Laboratory data

formula & method & volume of the conventional unit cell [Å³] \\
\hline
YFe2Si2 (I4/mmm, Z = 2, powder) & experiment & 151.7 \\
Cu2CoSnSe4 (stannite, I-42m, Z = 2, powder XRD) & experiment & 365.2 \\
KCuF3 (tetragonal distorted perovskite, I4/mcm, 20 atoms per cell, 298 K, larger tetragonal cell, X-ray powder diffraction) & experiment & 269.1 \\
C4H6AsN2IF6 (Pa-3, 80 atoms per cell, 100 K, diffraction) & experiment & 1033 \\
MnAl2O4 (spinel, Fd-3m, 56 atoms per cell) & experiment & 565.4 \\
YbPd2Si2 (tetragonal ThCr2Si2-type, I4/mmm, Z = 2, ceramic) & experiment & 165.4 \\
PrSeF (P4/nmm, 6 atoms per cell, X-ray diffraction) & experiment & 117.1 \\
Pt (Fm-3m, 4 atoms per cell, 300 K) & experiment & 60.38 \\